Simulation summary

Calculations on cubic Sc6TaSbO2 (space group Fm-3m) with r²SCAN (remark: without LO-TO splitting) yield a highest zone-center phonon of 429 cm⁻¹.

Calculations on 4Hb-TaS2 (ε_biax = +1% in the (0001) plane, all other strains zero) with r²SCAN+D3(BJ) (remark: without LO-TO splitting) yield a highest zone-center phonon of 397 cm⁻¹. In the lab, unstrained TaS2 (2H, P63/mmc) shows a highest zone-centre phonon of 400 cm⁻¹ (Raman spectroscopy).

With r²SCAN+rVV10, we obtain for ZrOSCl6 (space group P21/c) (remark: has imaginary modes; without LO-TO splitting) a highest zone-center phonon of 1137 cm⁻¹.

Calculations on hexagonal LaAg2Al3 (space group P6/mmm) with PET-OMAD-S (machine-learned potential) (remark: without LO-TO splitting) yield a highest zone-center phonon of 359 cm⁻¹.

With r²SCAN, we obtain for trigonal KNaTiF6 (space group P312) (ε_biax = +3% in the (10-10) plane, all other strains zero) (remark: without LO-TO splitting) a highest zone-center phonon of 587 cm⁻¹.

With GGA-PBEsol, we obtain for orthorhombic Cd3S2Se (space group Cmc21) (remark: without LO-TO splitting) a highest zone-center phonon of 287 cm⁻¹.

With SevenNet-0 (machine-learned potential), we obtain for rhombohedral BaIrGa2 (space group R-3m) (remark: without LO-TO splitting) a highest zone-center phonon of 167 cm⁻¹.

With GGA-PBEsol, we obtain for monoclinic Ba2OBrI (space group C2/m) (constrained to the Sr2OBrI lattice) (remark: without LO-TO splitting) a highest zone-center phonon of 434 cm⁻¹.

With r²SCAN, we obtain for Ni2B (space group I4/mcm) (at 6 GPa) (remark: without LO-TO splitting) a highest zone-center phonon of 517 cm⁻¹.

Calculations on P-Cu2WS4 with r²SCAN+rVV10 (remark: without LO-TO splitting) yield a highest zone-center phonon of 460 cm⁻¹.

With r²SCAN, we obtain for cubic Ni2AuAg (space group Fm-3m) (constrained to the Ni2AuSn lattice) (remark: without LO-TO splitting) a highest zone-center phonon of 192 cm⁻¹.

With r²SCAN, we obtain for tetragonal Ru2Si3 (remark: without LO-TO splitting) a highest zone-center phonon of 528 cm⁻¹.

With GGA-PBEsol, we obtain for trigonal Mg2HgZn3O6 (space group P3m1) (remark: without LO-TO splitting) a highest zone-center phonon of 612 cm⁻¹.

Calculations on orthorhombic Mo4Pt3Cu (space group Cmm2) with PET-OMat-S (machine-learned potential) (remark: without LO-TO splitting) yield a highest zone-center phonon of 221 cm⁻¹.

With PET-OMat-S (machine-learned potential), we obtain for orthorhombic MnRu5 (space group Amm2) (remark: without LO-TO splitting) a highest zone-center phonon of 246 cm⁻¹.

With GGA-PBEsol, we obtain for tetragonal CoNi2Ga3 (space group P4/mmm) (under an applied pressure of 2 GPa) (remark: without LO-TO splitting) a highest zone-center phonon of 243 cm⁻¹.

Calculations on tetragonal AlB4N5 (space group I-4m2) with GFN1-xTB (tight binding) (remark: without LO-TO splitting) yield a highest zone-center phonon of 1091 cm⁻¹.

Calculations on trigonal Ga2Al4AsSb5 (space group P3m1) with GGA-PBEsol (remark: without LO-TO splitting) yield a highest zone-center phonon of 351 cm⁻¹.

Calculations on monoclinic Cd4MgHgSe5Te (space group Cm) with HSE (remark: without LO-TO splitting) yield a highest zone-center phonon of 281 cm⁻¹.

Calculations on Pb3SnS4 (space group C2/m) with r²SCAN (remark: without LO-TO splitting) yield a highest zone-center phonon of 234 cm⁻¹.

Calculations on tetragonal PtS (space group P42/m) (biaxially strained by -1.5% in the (001) plane) with HSE (remark: without LO-TO splitting) yield a highest zone-center phonon of 454 cm⁻¹.

With r²SCAN, we obtain for hexagonal YPt2Sn (space group P63/mmc) (remark: without LO-TO splitting) a highest zone-center phonon of 181 cm⁻¹.

With r²SCAN, we obtain for monoclinic Li2PtO3 (space group C2/m) (+2.25% [100] uniaxial strain) (remark: without LO-TO splitting) a highest zone-center phonon of 604 cm⁻¹.

Calculations on argutite (GeO2) (under +3% shear between [001] and [110]) with SOGGA11 (remark: without LO-TO splitting) yield a highest zone-center phonon of 809 cm⁻¹. Experiment gives unstrained GeO2 (rutile-type, P42/mnm) a highest zone-centre phonon of 873 cm⁻¹ (300 K, micro-Raman spectroscopy).